With r2SCAN+U+rVV10, harmonic, we obtain for tetragonal Ga2MoO6 (gallium molybdenum oxide) (P4_2/mnm) a ratio of the lowest phonon gap's upper edge to its lower (1 if there is no gap) by r2SCAN+U of 1.01, a zero-point energy by r2SCAN+U of 72.0 meV per atom and a vibrational entropy at 298 K by r2SCAN+U of 154.8 J/(mol K).
Calculations on Sr2CuO3 (Immm) (element: Sr) with harmonic phonons (r2SCAN+U, with PBEsol+U's Born charges) yield a ratio of the lowest phonon gap's upper edge to its lower (1 if there is no gap) by r2SCAN+U of 1, a zero-point energy by r2SCAN+U of 49.1 meV per atom, a vibrational entropy at 298 K by r2SCAN+U of 145.2 J/(mol K), a harmonic heat capacity at 298 K by r2SCAN+U of 128.4 J/(mol K), a mean frequency of Sr's vibrations by r2SCAN+U of 151 cm⁻¹ and a mean force constant of Sr by r2SCAN+U of 131 N/m.
With harmonic phonons (r2SCAN+U, with PBEsol+U's Born charges), we obtain for tetragonal Rb2NpO4 (rubidium neptunium oxide) (I4/mmm) a ratio of the lowest phonon gap's upper edge to its lower (1 if there is no gap) by r2SCAN+U of 1.07, a zero-point energy by r2SCAN+U of 45.9 meV per atom, a vibrational entropy at 298 K by r2SCAN+U of 207.9 J/(mol K) and a harmonic heat capacity at 298 K by r2SCAN+U of 150.5 J/(mol K).
Calculations on orthorhombic LiMnO2 (lithium manganese(III) oxide) (Pmmn) with harmonic phonons (r2SCAN+U, with PBEsol+U's Born charges) yield a ratio of the lowest phonon gap's upper edge to its lower (1 if there is no gap) by r2SCAN+U of 1, a zero-point energy by r2SCAN+U of 67.6 meV per atom, a vibrational entropy at 298 K by r2SCAN+U of 68.8 J/(mol K) and a harmonic heat capacity at 298 K by r2SCAN+U of 76.4 J/(mol K).
With harmonic phonons (r2SCAN+U, with PBEsol+U's Born charges), we obtain for orthorhombic LaCr3O6 (lanthanum chromium oxide) (Cmcm) a ratio of the lowest phonon gap's upper edge to its lower (1 if there is no gap) by r2SCAN+U of 1.05, a zero-point energy by r2SCAN+U of 72.4 meV per atom, a vibrational entropy at 298 K by r2SCAN+U of 161 J/(mol K) and a harmonic heat capacity at 298 K by r2SCAN+U of 184 J/(mol K).
Calculations on Cu(NO3)2 (P21/c) with harmonic phonons (r2SCAN+U+rVV10, with PBEsol+U's Born charges) yield a ratio of the lowest phonon gap's upper edge to its lower (1 if there is no gap) by r2SCAN+U of 1.05, a zero-point energy by r2SCAN+U of 102.3 meV per atom, a vibrational entropy at 298 K by r2SCAN+U of 185.4 J/(mol K) and a harmonic heat capacity at 298 K by r2SCAN+U of 139.5 J/(mol K).
Calculations on Sr2NiWO6 (I4/m) with harmonic phonons (r2SCAN+U, with PBEsol+U's Born charges) yield a ratio of the lowest phonon gap's upper edge to its lower (1 if there is no gap) by r2SCAN+U of 1.21, a zero-point energy by r2SCAN+U of 60.0 meV per atom, a vibrational entropy at 298 K by r2SCAN+U of 228 J/(mol K) and a harmonic heat capacity at 298 K by r2SCAN+U of 198 J/(mol K).
Calculations on SrCo2(AsO4)2 (P-1) with harmonic phonons (r2SCAN+U, with PBEsol+U's Born charges) yield a ratio of the lowest phonon gap's upper edge to its lower (1 if there is no gap) by r2SCAN+U of 1.35, a zero-point energy by r2SCAN+U of 68.8 meV per atom, a vibrational entropy at 298 K by r2SCAN+U of 273 J/(mol K) and a harmonic heat capacity at 298 K by r2SCAN+U of 243 J/(mol K).
With harmonic phonons (r2SCAN+U, with PBEsol+U's Born charges), we obtain for monoclinic NaCu(SO4)F (C2/c) (element: Na) a ratio of the lowest phonon gap's upper edge to its lower (1 if there is no gap) by r2SCAN+U of 1.09, a zero-point energy by r2SCAN+U of 78.8 meV per atom, a vibrational entropy at 298 K by r2SCAN+U of 168.8 J/(mol K), a harmonic heat capacity at 298 K by r2SCAN+U of 141.6 J/(mol K), a mean frequency of Na's vibrations by r2SCAN+U of 152 cm⁻¹ and a mean force constant of Na by r2SCAN+U of 44 N/m.
With r2SCAN+U, harmonic, we obtain for zircon lutetium orthovanadate (LuVO4) (element: V) a ratio of the lowest phonon gap's upper edge to its lower (1 if there is no gap) by r2SCAN+U of 1.52, a zero-point energy by r2SCAN+U of 71.7 meV per atom, a vibrational entropy at 298 K by r2SCAN+U of 121.8 J/(mol K), a mean frequency of V's vibrations by r2SCAN+U of 434 cm⁻¹, a mean force constant of V by r2SCAN+U of 818 N/m and a root-mean-square displacement of V along one axis at 0 K by r2SCAN+U of 0.0359 Å.
Calculations on MgCoCr4O8 (F-43m) with harmonic phonons (r2SCAN+U, with PBEsol+U's Born charges) yield a ratio of the lowest phonon gap's upper edge to its lower (1 if there is no gap) by r2SCAN+U of 1.07, a zero-point energy by r2SCAN+U of 76.9 meV per atom, a vibrational entropy at 298 K by r2SCAN+U of 200 J/(mol K) and a harmonic heat capacity at 298 K by r2SCAN+U of 249 J/(mol K).
Calculations on Fe9Si12B3O40NH8 (P1) with harmonic phonons (r2SCAN+U+rVV10, with PBEsol+U's Born charges) yield a ratio of the lowest phonon gap's upper edge to its lower (1 if there is no gap) by r2SCAN+U of 1.06, a zero-point energy by r2SCAN+U of 116.8 meV per atom, a vibrational entropy at 298 K by r2SCAN+U of 1058 J/(mol K) and a harmonic heat capacity at 298 K by r2SCAN+U of 1117 J/(mol K).
With harmonic phonons (r2SCAN+U, with PBEsol+U's Born charges), we obtain for orthorhombic Fe2SiO4 (iron orthosilicate) (Pnma) (element: Fe) a ratio of the lowest phonon gap's upper edge to its lower (1 if there is no gap) by r2SCAN+U of 1.39, a zero-point energy by r2SCAN+U of 76.1 meV per atom, a vibrational entropy at 298 K by r2SCAN+U of 124.6 J/(mol K), a harmonic heat capacity at 298 K by r2SCAN+U of 126.0 J/(mol K), a mean frequency of Fe's vibrations by r2SCAN+U of 198 cm⁻¹ and a mean force constant of Fe by r2SCAN+U of 156 N/m. When Fe2SiO4 (Pnma) is measured, the standard entropy is 35.4 cal/(mol K) (fayalite, 298 K) and the heat capacity is 31.75 cal/(mol K) (298 K).
With harmonic phonons (r2SCAN+U, with PBEsol+U's Born charges), we obtain for tetragonal K2NpO4 (potassium neptunium oxide) (I4/mmm) a ratio of the lowest phonon gap's upper edge to its lower (1 if there is no gap) by r2SCAN+U of 1.02, a zero-point energy by r2SCAN+U of 47.7 meV per atom, a vibrational entropy at 298 K by r2SCAN+U of 196.7 J/(mol K) and a harmonic heat capacity at 298 K by r2SCAN+U of 149.1 J/(mol K). Measurements on it find a standard entropy of 209 J/(mol K) (298.15 K, integrated low-temperature heat capacity) and a heat capacity of 152.7 J/(mol K) (298.15 K, thermal relaxation calorimetry).
Calculations on rhombohedral GaCrO3 (gallium chromium oxide) (R-3) (element: Ga) with harmonic phonons (r2SCAN+U, with PBEsol+U's Born charges) yield a ratio of the lowest phonon gap's upper edge to its lower (1 if there is no gap) by r2SCAN+U of 1.03, a zero-point energy by r2SCAN+U of 75.7 meV per atom, a vibrational entropy at 298 K by r2SCAN+U of 74.5 J/(mol K), a harmonic heat capacity at 298 K by r2SCAN+U of 90.0 J/(mol K), a mean frequency of Ga's vibrations by r2SCAN+U of 235 cm⁻¹ and a mean force constant of Ga by r2SCAN+U of 275 N/m.
Calculations on tetragonal Cd3MnO4 (cadmium manganese oxide) (I4/mmm) (element: O) with r2SCAN+U, harmonic yield a ratio of the lowest phonon gap's upper edge to its lower (1 if there is no gap) by r2SCAN+U of 1, a zero-point energy by r2SCAN+U of 43.2 meV per atom, a vibrational entropy at 298 K by r2SCAN+U of 220.0 J/(mol K), a mean frequency of O's phonons by r2SCAN+U of 323 cm⁻¹, a mean force constant of O by r2SCAN+U of 108 N/m and a root-mean-square displacement of O along one axis at 0 K by r2SCAN+U of 0.0615 Å.